## MgAg$_{2}$Se$_{4}$ [No. 88]
TM results
V/N: 21.7 Å3/atom

## Ba$_{2}$Ag$_{2}$PAs [No. 38]
HISS results
V/N: 26.9 Å3/atom

## Cr3CAs [Cmcm]
r2SCAN results
V/N: 12.6 Å3/atom

## MgCd$_{2}$ZnTe$_{4}$ [No. 25]
r2SCAN results
V/N: 33.1 Å3/atom

## In$_{3}$Al$_{2}$PSb$_{4}$ [No. 5], (001)-plane biaxial strain: +1.5%
r2SCAN results
V/N: 31.1 Å3/atom

## Ru2AgCu3 [Amm2], -1.5% uniaxial strain along [001]
PET-OMat-S (machine-learned potential) results
V/N: 13.7 Å3/atom

## CaMgLaPt$_{2}$ [No. 22]
SevenNet-l3i5 (machine-learned potential) results
V/N: 23.5 Å3/atom

## Tl2CeU3O12 [R-3m]
r2SCAN results
V/N: 20.1 Å3/atom

## δ-Pd2Al3 [P-3m1]
PBEsol results
V/N: 15.8 Å3/atom

## Co$_{5}$Cu [No. 10], (010)-plane biaxial strain: -1.5%
PET-OMat-S (machine-learned potential) results
V/N: 10.8 Å3/atom

## CoP$_{2}$O$_{6}$ [No. 15]
r2SCAN+U results
V/N: 11.4 Å3/atom

## Pt2Si [I4/mmm], +2.4% biaxial strain in the (100) plane
PET-OMAD-S (machine-learned potential) results
V/N: 15.4 Å3/atom
experiment: unstrained Pt2Si (I4/mmm): volume = 15.49 Å³/atom (diffraction)